DFT results

1. 1T-niobium(IV) sulfide [P-3m1]: optPBE-vdW density of electronic states g(E) within roughly 0.4 eV on either side of the Fermi level 0.544 states/eV per atom
2. H8Zn3P2O12 [P21/c]: HSE06 (remark: without LO-TO splitting) highest optical phonon frequency at Γ 3450 cm^-1
3. VRh3 [Pm-3m]: r²SCAN interband imaginary permittivity ε″ at 0.5 eV 38, interband imaginary permittivity ε″ at 0.75 eV 60, interband imaginary permittivity ε″ at 1 eV 93, interband imaginary permittivity ε″ at 1.25 eV 82, interband imaginary permittivity ε″ at 1.5 eV 69, interband imaginary permittivity ε″ at 2 eV 76
4. YWN3 [C2/c], 600 K: r²SCAN 50% quantile of the κ_L-weighted phonon frequency distribution for a 100 nm grain size 65 cm^-1, 90% quantile of the κ_L-weighted phonon frequency distribution for a 100 nm grain size 192 cm^-1
5. Ta3PtN [P21/m]: r²SCAN interband imaginary permittivity ε″ at 3 eV 19, interband imaginary permittivity ε″ at 5 eV 11
6. MgHg2Te3 [Cmc21], electron transport: HSE06 + spin-orbit coupling maximum PF/τ at 300 K 1.1 ×10¹⁰ W/(m K² s), maximum PF/τ at 600 K 3.0 ×10¹⁰ W/(m K² s), maximum PF/τ at 900 K 5.4 ×10¹⁰ W/(m K² s)
7. C13H12N4O7 [P-1]: HSE06 computed electronic band gap 2.85 eV
8. AlB2-type TiB2 [P6/mmm]: r²SCAN average volume per atom 8.5 A^3/atom; vs experimental value: volume 8.55 Å³/atom (diffraction)